Simulation summary

crystal  space group  case  functional  remark  ω_max(Γ) [cm-1]  lab value
orthorhombic IrCu₂Ti  Pmm2  -  MACE-MPA-0 (machine-learned potential)  without LO-TO splitting  239  -
trigonal Mg₂STe  P3m1  biaxially strained by +2.25% in the (0001) plane  PET-OMAD-S (machine-learned potential)  without LO-TO splitting  333  -
hexagonal PtRhTi₂Ge₂  P6̄m2  -  HSE06  without LO-TO splitting  281  -
cubic PtNiCoTa  F4̄3m  -  HSE06  without LO-TO splitting  222  -
orthorhombic KNaRb₂H₄  Cmmm  -  BEEF-vdW  without LO-TO splitting  828  -
triclinic SrMgCoP₂O₈  P1̄  -  r2SCAN+U  without LO-TO splitting  1150  -
rhombohedral Ba₃GaB₃O₉  R3̄  -  r²SCAN  without LO-TO splitting  1296  -
orthorhombic NbTaHf₂Ge₂  Immm  strained +3% in shear between [001] and [010]  GGA-PBEsol  without LO-TO splitting  282  -
BeAg2TiSe4  I-42m  on the lattice of BeAg2TiS4  r2SCAN+D3(BJ)  without LO-TO splitting  562  -
cubic NbYSrBaO₆  F4̄3m  -  r²SCAN  has imaginary modes; without LO-TO splitting  832  -
Mn2FeGe3  Cmmm  -  LDA  without LO-TO splitting  331  -
β-oxalic acid (C₂H₂O₄)  -  external pressure of 2 GPa  HSE06+D3(BJ)  without LO-TO splitting  2960  -
VSb2  I4/mcm  -2% biaxial strain in the (110) plane  r²SCAN  without LO-TO splitting  266  -
zircon-type VBiO₄  -  biaxially strained by +2.25% in the (001) plane, cell otherwise fixed  PET-OMAD-S (machine-learned potential)  without LO-TO splitting  821  unstrained VBiO4 (I41/amd): highest zone-centre phonon 858 cm⁻¹ (Raman)
tetragonal GeTe₃  P4/mmm  -  GGA-PBEsol  without LO-TO splitting  162  -
ZnAl2B6  P6/mmm  -  PET-OMAD-S (machine-learned potential)  without LO-TO splitting  918  -
tetragonal Pd₅Ti₃  P4/mmm  -  r²SCAN  has imaginary modes; without LO-TO splitting  263  -
La4SbTe2Se  P2/m  -  r2SCAN+rVV10  without LO-TO splitting  165  -
orthorhombic PdMg₂O₄  Cmmm  -  r²SCAN  without LO-TO splitting  608  -
tetragonal AlSc₂N₃  I4/mmm  +2.25% axial strain along [001] at fixed cross-section  GAM  without LO-TO splitting  655  -
hexagonal Ba₂NO₆H₃  P6̄2m  -  r²SCAN  without LO-TO splitting  3775  -
Mg2YCo2  I4/mmm  -  HSE06  without LO-TO splitting  316  -
cubic RhNbSi  F4̄3m  -  GGA-PBEsol  without LO-TO splitting  295  -
monoclinic C₁₀H₂₄N₂NiO₆  C2  external pressure of 4 GPa  r2SCAN+rVV10  without LO-TO splitting  3651  -